We ran r²SCAN on monoclinic In₃AuCa in P2₁/m and found that its energy above hull is 61 meV/atom, its cohesive energy is 3.01 eV/atom, its states at Fermi level is 0.33 per eV per atom, its unenhanced Sommerfeld coefficient is 3.90 mJ/(mol K²), its density is 7.64 g/cm³ and its formation energy with spin-orbit coupling is -0.476 eV/atom.
We ran PET-OMAD-S (machine-learned potential) on rhombohedral AgAu in R-3m and found that its lowest optical phonon at the zone centre (negative if imaginary) is 74.52 cm⁻¹, its mean linear thermal expansion coefficient at 300 K is 15.45 10⁻⁶/K, its thermal expansion coefficient across the c axis at 300 K is 15.34 10⁻⁶/K, its thermal expansion coefficient along the c axis at 300 K is 15.67 10⁻⁶/K, its mean Grüneisen parameter at 300 K is 2.645 and its heat capacity at constant pressure at 300 K is 50.54 J/(mol K). Experimentally, Au0.5Ag0.5 (alloy, Fm-3m) has a linear thermal expansion coefficient of 16.4 10⁻⁶/K (273 to 373 K, weighing in water at several temperatures).
When tetragonal Pd₂Cu₃Rh in P4/mmm is calculated with PBEsol+DMFT, the electronic heat capacity coefficient γ is 21.054 mJ/(mol K²).
We ran r²SCAN on tetragonal SnNb₁₄Ti in P4/mmm and found that its energy above hull is 43 meV/atom, its cohesive energy is 6.16 eV/atom, its states at Fermi level is 1.18 per eV per atom, its unenhanced Sommerfeld coefficient is 44.5 mJ/(mol K²), its density is 8.37 g/cm³ and its formation energy with spin-orbit coupling is -0.031 eV/atom.
We ran r²SCAN on Au6Zn5Ga in Cmmm and found that its energy above hull is 44 meV/atom, its cohesive energy is 2.75 eV/atom, its states at Fermi level is 0.23 per eV per atom, its unenhanced Sommerfeld coefficient is 6.6 mJ/(mol K²), its density is 13.84 g/cm³ and its formation energy with spin-orbit coupling is -0.192 eV/atom.
We ran r²SCAN on orthorhombic Au₂Ba₆As in Pnnm and found that its energy above hull is 55 meV/atom, its cohesive energy is 3.14 eV/atom, its states at Fermi level is 0.82 per eV per atom, its unenhanced Sommerfeld coefficient is 17.37 mJ/(mol K²), its density is 4.78 g/cm³ and its formation energy with spin-orbit coupling is -0.697 eV/atom.
We ran r²SCAN on orthorhombic AlMoV₂ in Ama2 and found that its energy above hull is 45 meV/atom, its cohesive energy is 4.87 eV/atom, its states at Fermi level is 0.85 per eV per atom, its unenhanced Sommerfeld coefficient is 8.04 mJ/(mol K²) and its density is 6.59 g/cm³.
We ran r²SCAN on rhombohedral PtRh₂Y₄ in R-3m and found that its energy above hull is 39 meV/atom, its cohesive energy is 5.61 eV/atom, its states at Fermi level is 0.45 per eV per atom, its unenhanced Sommerfeld coefficient is 7.42 mJ/(mol K²), its density is 7.86 g/cm³ and its formation energy with spin-orbit coupling is -0.885 eV/atom.
When anticotunnite Rb₂S is calculated with r²SCAN+rVV10, the vibrational entropy (50 K) is 30.0 J/(mol K), the vibrational entropy (100 K) is 66.9 J/(mol K), the vibrational entropy (200 K) is 113.4 J/(mol K), the vibrational entropy (298 K) is 142.2 J/(mol K), the vibrational entropy (600 K) is 193.8 J/(mol K) and the vibrational entropy (1000 K) is 231.9 J/(mol K). As measured, Rb2S (Fm-3m) has a standard entropy of 134 J/(mol K).
We ran PBEsol+DMFT on RuMoS4Cl in P4/nmm and found that its electronic heat capacity coefficient γ is 12.733 mJ/(mol K²).
When trigonal Sc₂SrS₃ in P-3m1 is calculated with r²SCAN, the energy above hull is 67 meV/atom, the cohesive energy is 5.29 eV/atom, the states at Fermi level is 0.37 per eV per atom, the unenhanced Sommerfeld coefficient is 5.28 mJ/(mol K²) and the density is 3.72 g/cm³.
When Y4O4S3 in Amm2 is calculated with r²SCAN, harmonic, the ratio of the lowest phonon gap's upper edge to its lower (1 if there is no gap) by r2SCAN is 1.06, the zero-point energy by r2SCAN is 52.8 meV per atom and the vibrational entropy at 298 K by r2SCAN is 254 J/(mol K).
When orthorhombic AgTe₅ in Cmcm is calculated with a learned potential, harmonic, on a structure that the potential relaxed and DFT didn't, the ratio of the lowest phonon gap's upper edge to its lower (1 if there is no gap) by a learned potential is 1, the zero-point energy by a learned potential is 15.0 meV per atom and the vibrational entropy at 298 K by a learned potential is 305.4 J/(mol K).
We ran r²SCAN on cubic RhMoNb₆ in Pm-3 and found that its energy above hull is 57 meV/atom, its cohesive energy is 6.35 eV/atom, its states at Fermi level is 0.81 per eV per atom, its unenhanced Sommerfeld coefficient is 15.20 mJ/(mol K²) and its density is 9.04 g/cm³.
When Sc3CoAg2 in P4/mmm is calculated with PBEsol+DMFT, the electronic heat capacity coefficient γ is 15.084 mJ/(mol K²).
When RuPtP in F-43m is calculated with PBEsol+DMFT, the electronic heat capacity coefficient γ is 2.577 mJ/(mol K²).